How well do first-principles methods describe chalcopyrite ZnSnAs2?

Debye temperature
- calculated, BEEF-vdW: 262 K
- calculated, GGA-PBE: 265 K
- calculated, HSE: 287 K
- calculated, MACE-MPA-0 (machine-learned potential): 243.2 K
- calculated, LDA: 274.4 K
- calculated, PBE0: 289 K
- calculated, GGA-PBEsol: 272.5 K
- calculated, r²SCAN: 285 K
- calculated, BLYP: 258 K
- calculated, SOGGA11: 242.3 K
- calculated, PET-OMAD-S (machine-learned potential): 260.1 K
- calculated, revPBE+D3: 268 K
- calculated, optB86b-vdW: 266 K
- calculated, rev-vdW-DF2: 265 K
- experiment: 271 K (chalcopyrite, calorimetric, 0 K value, low-temperature specific heat)
- experiment: 270 K (from elastic constants)

Lattice constant a
- calculated, vdW-DF3-opt2: 5.888 Å
- calculated, BEEF-vdW: 5.984 Å
- calculated, rVV10: 5.969 Å
- calculated, HSE: 5.885 Å
- calculated, AM05: 5.852 Å
- calculated, LDA: 5.782 Å
- calculated, optB86b-vdW: 5.883 Å
- calculated, BLYP: 6.065 Å
- calculated, MS2: 5.854 Å
- calculated, GGA-PBEsol: 5.845 Å
- calculated, r²SCAN: 5.864 Å
- calculated, GGA-PBE: 5.938 Å
- calculated, r²SCAN+D3: 5.832 Å
- calculated, PBE0: 5.878 Å
- experiment: 5.851 Å (chalcopyrite, 298 K)
- experiment: 5.851 Å (experimental value quoted from earlier work)
- experiment: 5.852 Å (tetragonal)
- experiment: 5.85 Å

Heat capacity at 300 K
- calculated, r²SCAN+rVV10: 94.8 J/(K mol ZnSnAs2)
- calculated, PET-OMAD-S (machine-learned potential): 94.92 J/(K mol ZnSnAs2)
- calculated, GGA-PBEsol: 94.8 J/(K mol ZnSnAs2)
- experiment: 96.4 J/(mol K) (heat capacity)